{"formula": "monoclinic Li2CdSiS2Se2", "sg": "Cc", "xc": "DFT (PBEsol)", "onset of strong absorption (10 per μm) [eV]": 3.115, "reflectance at 589 nm [%]": 20.89, "refractive index at 589 nm": 2.684, "extinction coefficient at 589 nm": 0.014, "refractive index at 193 nm": 2.502, "extinction coefficient at 193 nm": 1.462}
{"formula": "orthorhombic SrMgVO5", "sg": "P2_12_12_1", "xc": "r²SCAN+U", "density [g/cm³]": 3.88, "energy above competing phases [meV/atom]": 131}
{"formula": "orthorhombic NaLaUS4", "sg": "Imma", "xc": "r²SCAN+rVV10", "field gradient Vzz (Na) [×10²¹ V/m²]": 0.079, "field gradient's asymmetry (Na)": 0.83, "quadrupole coupling size (Na) [MHz]": 0.198, "highest NQR line (Na) [MHz]": 0.110, "field gradient Vzz (La) [×10²¹ V/m²]": -8.91, "field gradient's asymmetry (La)": 0.64}
{"formula": "rock salt yttrium mononitride", "sg": "Fm-3m", "xc": "PET-OMat-S (machine-learned potential)", "shear modulus (Hill average) [GPa]": 118.7, "Young's modulus (Hill average) [GPa]": 283.2, "elastic constant C11 [GPa]": 304.8, "elastic constant C12 [GPa]": 78.02, "elastic constant C44 [GPa]": 122.4, "Poisson's ratio (Hill average)": 0.193}
{"formula": "CsTbZnSe3", "sg": "Cmcm", "xc": "r²SCAN+rVV10 shifted to the HSE06 gap", "refractive index at 589 nm (along a)": 2.47, "refractive index at 589 nm (along b)": 2.33, "refractive index at 589 nm (along c)": 2.48}
{"formula": "a-O-La-Al (20 at.% La and 20 at.% Al, balance O)", "case": "vanadium-on-aluminum substitution, mean over sites", "xc": "hybrid DFT (HSE06)", "remark": "this method missed its lab check; a learned potential made the glass; only 3 of 6 sites gave a value; often inside a band", "vertical level above valence band (charge 0 to -1) [eV]": 5.85, "vertical level below conduction band (charge 0 to -1) [eV]": -0.52}
{"formula": "LiSrIn2Cl5", "sg": "Cmc21", "xc": "r²SCAN+rVV10", "field gradient Vzz (Li) [×10²¹ V/m²]": 0.069, "field gradient's asymmetry (Li)": 0.10, "quadrupole coupling size (Li) [MHz]": 0.067, "highest NQR line (Li) [MHz]": 0.034, "field gradient Vzz (Sr) [×10²¹ V/m²]": 3.60, "field gradient's asymmetry (Sr)": 0.39}
{"formula": "orthorhombic OsPt5", "sg": "Cmmm", "xc": "hybrid DFT (HSE06)", "volume [Å³ per atom]": 14.9}
{"formula": "orthorhombic SrLaGa2", "sg": "Amm2", "xc": "DFT (r2SCAN)", "elastic constant (C44) [GPa]": 21.0, "elastic constant (C55) [GPa]": 25.3, "elastic constant (C66) [GPa]": 41.5}
{"formula": "tetragonal Cu2TaSe4", "sg": "P-42m", "xc": "r²SCAN+rVV10", "remark": "metallic, and in good metals electrons carry most of the heat", "bulk over shear modulus": 1.93, "longitudinal sound speed [km/s]": 2.69, "transverse sound speed [km/s]": 1.49, "mean sound speed [km/s]": 1.66, "Debye temperature [K]": 171, "minimum lattice thermal conductivity [W/(m K)]": 0.38}
{"formula": "monoclinic Cr(SO4)F", "sg": "C2/c", "case": "at 600 K", "xc": "r²SCAN+U", "median speed (heat carriers along the worst direction) [km/s]": 1.8, "median lifetime (heat carriers along the worst direction) [ps]": 1.3}
{"formula": "KCuF3", "sg": "P4/mbm", "xc": "DFT (r2SCAN)", "volume [Å³ per atom]": 13.3, "observed": "KCuF3 (I4/mcm): volume = 13.49 Å³/atom (diffraction)"}
{"formula": "tetragonal V2MnCoIr2Al2", "sg": "P-4m2", "xc": "DFT (r2SCAN)", "electrons per atom (filled shells, V 3d)": 3.9, "band centre from the Fermi level (filled shells, V 3d) [eV]": -2.62, "electrons per atom (filled shells, Mn 3d)": 5.8, "band centre from the Fermi level (filled shells, Mn 3d) [eV]": -2.59, "electrons per atom (filled shells, Co 3d)": 7.8, "band centre from the Fermi level (filled shells, Co 3d) [eV]": -2.44}
{"formula": "cubic Mn3Ga", "sg": "Fm-3m", "xc": "DFT (r2SCAN)", "permittivity at 633 nm (ε1)": 2.1, "permittivity at 633 nm (ε2)": 11}
{"formula": "ScRhAs", "sg": "P-62m", "case": "(11-21) surface, ending in 2 As over 2 Sc and, on the other side, ending in RhAs over Sc", "xc": "DFT (r2SCAN)", "mean surface energy [J/m²]": 1.19, "mean tensile surface stress averaged over directions [N/m]": 1.4}
{"formula": "ferroelectric orthorhombic zirconium dioxide", "case": "chlorine-on-oxygen substitution, site 4a at 0.13 0.43 0.36", "xc": "r²SCAN with HSE06 band edges", "remark": "further charges may be stable", "unpaired electrons (charge +1)": 0.00, "unpaired electrons (charge 0)": 1, "unpaired electrons (charge -1)": 0.00}